Calculations on Mn(H2PO4)2·2H2O (P21/c, #14) with DFT-HSE06 yield a calculated bandgap in the monolayer limit of 4.97 eV. Calculations on FeSbSe (P21/c, #14) with HISS yield a calculated direct band gap of 1.420 eV. Calculations on CsCl-type scandium antimonide with DFT-HSE06 yield a D(E) averaged from about 0.2 eV below to about 0.2 eV above E_F of 0.444 states/eV per atom. Calculations on TlAu3Cs2 (Pmma, #51) with DFT-r2SCAN yield a 5p orbital population per Cs atom (occupied states) of 6.0, an occupied Cs 5p band center relative to the Fermi level of -9.98 eV, a 5d orbital population per Au atom (occupied states) of 9.8, an occupied Au 5d band center relative to the Fermi level of -4.06 eV, a 6s orbital population per Tl atom (occupied states) of 1.6 and an occupied Tl 6s band center relative to the Fermi level of -6.36 eV. Calculations on a film of Ag(001) on WB(112) with r²SCAN+rVV10 yield a work of interfacial separation per unit area of 2.26 J/m2, a W_adh (upper limit 2 × metal surface energy) of 2.26 J/m2, a Young's contact angle of 42 degrees and an interfacial separation of 2.04 angstrom. With DD-RSH-CAM, we obtain for Ge on P's site in BaP8 (P-1) (site 2i at 0.1 0.73 0.96) an ε(+/0) − E_v of 0.28 eV, an E_c − ε(+/0) of 1.18 eV, an ε(0/-) − E_v of 0.41 eV and an E_c − ε(0/-) of 1.05 eV. With DFT-HSE06, we obtain for SbSeO (I4/mmm, #139) a calculated energy band gap of 0.53 eV. With DFT-r2SCAN, we obtain for In4Ba (P-1, #2) an electronic DOS at the Fermi energy of 0.29 per eV per atom. Calculations on C18H18N8NiO2 (P-1) with r²SCAN+rVV10 yield a mean Bader charge on nickel atoms of 1.33 e, a mean Bader charge on carbon atoms of 0.56 e, a mean Bader charge on oxygen atoms of -1.19 e, a mean Bader charge on nitrogen atoms of -1.41 e and a mean Bader charge on hydrogen atoms of 0.13 e. With DFT-HSE06, we obtain for NaCePo2 (R-3m) a calculated direct gap E_g^dir of 1.99 eV. With DFT-r2SCAN, we obtain for ZnTi4C3 (P63/mmc, #194) a mean Bader charge on titanium atoms of 1.65 e, a mean Bader charge on zinc atoms of -0.87 e and a mean Bader charge on carbon atoms of -1.91 e. With HSE06+D3, we obtain for alpha-bismuth an isotropic modulus of rigidity of 25.6 GPa, an E_iso of 64.9 GPa, an aggregate Poisson's ratio of 0.266, a c11 of 98.2 GPa, a c12 of 27.1 GPa and a c13 of 31.7 GPa. Experimentally, it has a shear modulus of 12 GPa (static), a Young's modulus of 31.7 GPa (298 K), a Poisson's ratio of 0.33 (293 K, isotropic solid), a C11 of 62.8 GPa (single crystal, 298 K), a C12 of 24.7 GPa (trigonal, single crystal, 293 K, ultrasonic) and a C13 of 24.7 GPa (single crystal, ultrasonic pulse echo). With DFT-HSE06, we obtain for a Se_O center in layered lithium niobite (1 in 16) an energy of substitution of 5.04 eV. Calculations on largely disordered Ni3Nb/HfO2, interfacial oxygen 7 nm⁻² with DFT-r2SCAN (remark: a learned potential made the glass; this method failed its lab check) yield a WF_eff of 4.538 eV. With PBEsol+DMFT at 600 K, paramagnetic, we obtain for V2Si2O7 (P-1, #2) (double counting: following, bands: pbesol, kelvin: 600) a paramagnetic bandgap E_g calculated with DMFT of 1.5 eV, a maximum persistent local magnetic moment along one axis in the paramagnetic state (DMFT) of 1.98 μ_B and a largest DMFT instantaneous local moment m_inst along the spin quantisation axis of 2.15 μ_B. Calculations on Al2SnO4F2 (Pnma) with DFT-r2SCAN yield a mean force-constant self-term for Al of 326 N/m, a mean force-constant self-term for Sn of 519 N/m, a mean force-constant self-term for O of 302 N/m and a mean force-constant self-term for F of 131 N/m. With r²SCAN with HSE06 band edges, we obtain for a N_O center in NbTa3Li4O12 (R3, #146) (site 9b at 0.05 0.34 0.61) a ZPL (e⁻ capture at q = 0) of 3.23 eV, a Franck–Condon shift for electron capture at charge 0 of 1.30 eV, a mean phonon energy ħω for electron capture at q = 0 of 63 meV, a lower-bound estimate of the Huang–Rhys parameter S for electron trapping in charge state 0 of 20.4, a classical barrier for electron capture by multiphonon emission at a center of charge 0 of 0.72 eV and a luminescence band maximum for radiative capture of an electron by the defect with charge 0 of 1.93 eV. With DFT-r2SCAN, we obtain for In3AgZr5 (P63/mcm, #193) (remark: metallic, and in good metals electrons carry most of the heat) a Pugh ratio (K/G) of 1.87, a P-wave velocity V_P of 4.81 km s⁻¹, a transverse sound velocity of 2.69 km s⁻¹, a Debye sound velocity v_D of 2.99 km s⁻¹, a characteristic Debye temperature Θ of 318 K and an amorphous limit of the lattice thermal conductivity of 0.72 W/m·K. With PET-OMAD-S (machine-learned potential), we obtain for AlRbPH (P63mc, #186) (+1.5% biaxial strain in the (0001) plane) a V/N of 21.7 Å³/atom. Calculations on TaHfCa2N4 (P2/m, #10) with DFT-r2SCAN yield a width of the hyperbolic frequency range of 0.00 eV and an average interband ε₂ between 800 and 2500 nm of 1.2. Calculations on IrN2 (P21/c) with DFT-HSE06 yield a mean nearest-neighbor distance d_NN(N) of 1.413 angstrom. Calculations on Nb2O5(100) grown on MoS2 monolayer with r²SCAN+rVV10 (remark: an idealized interface; this method failed its lab check) yield a clamped-ion inverse interface capacitance of 8.7 m²/F and an additional equivalent oxide thickness (EOT) with clamped ions of 3.0 angstrom. Calculations on a Ga_P× center (site 2 of 2) in Ga4NP2As (Pm, #6) (32-atom cell) with DFT-r2SCAN yield an average nearest-neighbor outward relaxation at the defect site of 0.071 angstrom and a displacement d_max of the most displaced host atom of 0.186 angstrom. Calculations on Na2RbCs3As2 (P3m1, #156) with DFT-HSE06 yield a calculated energy band gap of 0.88 eV. With r²SCAN+rVV10, we obtain for SnInBa2S5 (Cmc21, #36) (remark: metallic, and in good metals electrons carry most of the heat) a Pugh ratio (K/G) of 2.00, a P-wave velocity V_P of 3.91 km s⁻¹, a transverse sound velocity of 2.14 km s⁻¹, a Debye sound velocity v_D of 2.39 km s⁻¹, a characteristic Debye temperature Θ of 239 K and an amorphous limit of the lattice thermal conductivity of 0.51 W/m·K. Calculations on Cu5O4Cl (P21/m, #11) with r²SCAN+U+rVV10 yield a density of 5.48 g/cc, an energy above the lowest-energy combination of other phases of 72 meV per atom and a DOS(E_F) of 0.02 per eV per atom. Calculations on MgBa2O3 (C2/c, #15) with DFT-r2SCAN yield an rms displacement u_rms of O along [100] at T = 298 K of 0.117 angstrom, a root mean square displacement (RMSD) of O along the crystallographic b axis at 298 K of 0.103 angstrom and an rms vibrational amplitude of oxygen in the c direction at 298 K of 0.099 angstrom. With r²SCAN + spin-orbit coupling, we obtain for hole carriers in Cu2BaF8 (C2, #5) (remark: The undoped crystal's own electrons and holes change the coefficient by 10 μV/K or more up to 10¹⁹ per cm³ at 900 K, and the second set's often at heavier doping and lower temperature too. Those values hang on the gap, and on giving electrons and holes the same relaxation time. r2SCAN usually makes a gap too narrow. HSE06 gives these bands a gap of 3.42 eV; The holes are so heavy that they may hop rather than move in bands, which the calculation assumes) a Seebeck coefficient at 600 K and a carrier concentration of 1e+18 cm⁻³ of 819 uV/K, a Seebeck coefficient at 600 K and a carrier concentration of 1e+19 cm⁻³ of 620 uV/K, a Seebeck coefficient at 600 K and a carrier concentration of 1e+20 cm⁻³ of 422 uV/K and a Seebeck coefficient at 600 K and a carrier concentration of 1e+21 cm⁻³ of 219 uV/K. With r²SCAN+rVV10, we obtain for SbAsTe3 (P21/m, #11) a V/N of 30.6 Å³/atom. With DFT-r2SCAN, we obtain for Te in dilute solid solution in CsCl-type ruthenium aluminide (remark: it replaces Al) a solution energy E_sol at solute saturation of 0.65 eV and a volume change of 6.3 Å³ per solute atom. Calculations on electrons in RbCuO (I4/mmm) with r²SCAN + spin-orbit coupling yield a Seebeck coefficient at 600 K and a carrier concentration of 1e+18 cm⁻³ of -561 uV/K, a Seebeck coefficient at 600 K and a carrier concentration of 1e+19 cm⁻³ of -365 uV/K, a Seebeck coefficient at 600 K and a carrier concentration of 1e+20 cm⁻³ of -186 uV/K and a Seebeck coefficient at 600 K and a carrier concentration of 1e+21 cm⁻³ of -57 uV/K. With r²SCAN+rVV10, we obtain for Sc3Te3Se (I4132, #214) a ħω_p of 2.58 eV, a square root of the mean-square Fermi velocity of 3.72 ×10⁵ m/s and a ρ_0λ product of 28.7 ×10⁻¹⁶ Ω m².